formula	space group	system	theory	remark	result	observed
Au$_{4}$Sb$_{2}$Te$_{3}$	No. 12	-	r2SCAN+rVV10	-	Im ε$_{inter}$ at ħω = 3 eV 8.1; Im ε$_{inter}$ at ħω = 5 eV 3.7	-
Sr$_{2}$EuSe$_{3}$	No. 164	-	r2SCAN+rVV10	-	R(450 nm) 19 %; R(550 nm) 17 %; R(633 nm) 16 %; R(650 nm) 16 %	-
CsCuBr$_{2}$	No. 129	-	DFT (PBEsol)	-	min. optical phonon freq. at Γ (imag. as negative) 12.17 cm-1	-
Ba$_{2}$TiFeO$_{6}$	No. 225	neutral vacancy on the Ti sublattice, 40-atom cell, chemical potentials of the pure elements	DFT (PBEsol)	-	formation energy 9.79 eV	-
B19 TiPd	-	-	SevenNet-l3i5 (machine-learned potential)	-	cell volume per atom 15.8 Å³ per atom	TiPd (Pm-3m): volume 16.08 Å³/atom (diffraction)
Sc$_{2}$Rh$_{4}$ZnGa	No. 123	-	DFT (r2SCAN)	-	cell volume per atom 14.8 Å³ per atom	-
Pt2InSe3	P-3m1	-	DFT (r2SCAN)	-	Fermi-level DOS projected onto Pt 5d orbitals (per eV per Pt atom) 0.20; Fermi-level DOS projected onto In 5s orbitals (per eV per In atom) 0.11; Fermi-level DOS projected onto In 5p orbitals (per eV per In atom) 0.27; Fermi-level DOS projected onto Se 4p orbitals (per eV per Se atom) 0.16	-
Cs2NaSbBr6	Fm-3m	-	hybrid DFT (HSE06)	-	calculated band gap E$_{g}$ 3.17 eV	-
CuInVO$_{5}$	No. 14	-	r2SCAN shifted to the HSE06 gap	-	refractive index (589 nm, 3° from c) 2.07; RI at 589 nm (almost normal to the bc plane) 2.10; index of refraction along b at a wavelength of 589 nm 2.11	-
Sm$_{3}$Ir$_{2}$Si$_{2}$	No. 63	-	DFT (r2SCAN)	-	average Bader volume per Sm atom 18.9 Å^3; average Bader volume per Ir atom 27.5 Å^3; average Bader volume per Si atom 16.8 Å^3	-
PHF$_{2}$	No. 19	-	r2SCAN+rVV10	-	ΔH$_{f}$ -1.58 eV atom⁻¹	-
La$_{4}$NiIr$_{2}$	No. 12	-	DFT (r2SCAN)	-	absorption cross section per unit volume of a small sphere in water from 400 to 700 nm 16 μm²/μm³; absorption cross section per unit volume of a small sphere in water from 700 to 1350 nm 6.5 μm²/μm³	-
Li$_{2}$CdSiS$_{4}$	No. 31	vacancy on the Li sublattice	r2SCAN with HSE06 band edges	further charges may be stable	no. of unpaired e⁻ (charge +1) 0.00; no. of unpaired e⁻ (charge 0) 1; no. of unpaired e⁻ (charge -1) 0.00	-
Ag$_{2}$CuSbS$_{4}$	No. 82	-	DFT (PBEsol)	-	ΔH$_{f}$ -0.16 eV atom⁻¹	-
Y$_{4}$ZnAl$_{3}$	No. 123	-	DFT (r2SCAN)	-	Im ε$_{inter}$ at ħω = 3 eV 16; Im ε$_{inter}$ at ħω = 5 eV 4.4	-
CuSe3Br	Pmna	-	revPBE	it relaxed far from the starting structure	bulk modulus 13 GPa	-
Sc$_{3}$GaO$_{6}$	No. 148	(21$\bar{3}$4)-oriented surface	DFT (r2SCAN)	-	surface IP 5.66 eV	-
Ag$_{4}$SiGeS$_{6}$	No. 1	ε_[100] = -1%, uniaxial	DFT (PBEsol)	-	hole eff. mass (directional harmonic avg.) 0.512 m_0; strain energy E$_{s}$ 0.372 meV per atom; uniaxial normal stress (compression negative) -0.533 GPa	-
Hf$_{4}$Fe$_{4}$Ir$_{2}$Rh$_{2}$AlIn$_{3}$	No. 42	-	hybrid DFT (HSE06)	-	ΔH$_{f}$ -0.43 eV atom⁻¹	-
CrSnSe$_{2}$	No. 166	-	DFT (r2SCAN)	-	worst-axis resistivity scaling figure of merit ρ$_{0}$ × λ 246 ×10⁻¹⁶ Ω m²	-
hexagonal GST124	-	-	DFT (r2SCAN)	-	cell volume per atom 32.0 Å³ per atom	-
6H-Ba$_{3}$FeIr$_{2}$O$_{9}$	-	-	DFT (r2SCAN)	-	shortest Ir–O distance 1.97 Å; shortest Fe–O distance 2.02 Å; shortest Ba–O distance 2.87 Å	-
Ba$_{2}$CaYCo$_{8}$O$_{14}$	No. 1	-	r2SCAN+U	-	11 component of the elastic stiffness tensor in Voigt notation 153 GPa; 12 component of the elastic stiffness tensor in Voigt notation 94.6 GPa; 13 component of the elastic stiffness tensor in Voigt notation 79.8 GPa; 22 component of the elastic stiffness tensor in Voigt notation 180 GPa; 23 component of the elastic stiffness tensor in Voigt notation 90.3 GPa; 33 component of the elastic stiffness tensor in Voigt notation 169 GPa	-
WRh$_{6}$Sn	No. 123	-	DFT (r2SCAN)	-	unit-cell edge length a 3.872 Å; c 7.782 Å; volumetric mass density 13.09 g/cm³; mean NN distance 2.688 Å	-
LaAsS	No. 62	(100)-oriented surface	r2SCAN+rVV10	-	E$_{surf}$ 0.86 J/m²	-
Ba$_{3}$SnO$_{5}$	No. 140	conduction electrons	r2SCAN + SOC	-	peak relaxation-time-normalized power factor at 300 K 2.8 ×10¹⁰ W/(m K² s); peak relaxation-time-normalized power factor at 600 K 7.6 ×10¹⁰ W/(m K² s); peak relaxation-time-normalized power factor at 900 K 13 ×10¹⁰ W/(m K² s)	-
Li$_{4}$SmDy$_{3}$S$_{8}$	No. 166	-	DFT (r2SCAN)	-	ab-plane hole mass 2.2 m_0; c-axis hole effective mass 0.45 m_0	-
K2Li3GaO4	P21/c	-	r2SCAN shifted to the HSE06 gap	-	direct absorption onset at α = 1 μm⁻¹ 5.42 eV; calculated absorption edge offset above E$_{g}$ 0.08 eV; direct absorption onset at α = 10 μm⁻¹ 6.02 eV; coefficient of direct absorption for 589 nm light 0.00 per μm; ideal solar cell efficiency for a 0.5 μm thick absorber with direct absorption only 0.0 %	-
LaAs2P3	P21/m	P vacancy, site 2e at 0.28 0.25 0.93, in the growth that favours it most	r2SCAN with HSE06 band edges	-	formation energy at the VBM for charge state 0 0.73 eV; formation energy at the VBM for charge state -1 0.75 eV	-
C$_{6}$H$_{6}$Se$_{4}$	No. 4	external pressure of 2 GPa	rVV10	-	cell volume per atom 12.5 Å³ per atom	-
Na(N$_{2}$H$_{4}$)$_{2}$(BH$_{4}$)	No. 9	-	DFT (r2SCAN)	-	bulk-to-shear modulus ratio 2.45; longitudinal sound velocity 4.27 km/s; transverse speed of sound 2.19 km/s; Debye sound velocity v$_{D}$ 2.46 km/s; Debye temperature (Θ$_{D}$) 361 K; minimum lattice thermal conductivity 1.2 W m⁻¹ K⁻¹	-
FePdPt$_{2}$O$_{6}$	No. 65	calculated at 300 K	r2SCAN+U	-	ω at 50% κ$_{ph}$ accumulation 80 cm-1; ω at 90% κ$_{ph}$ accumulation 186 cm-1	-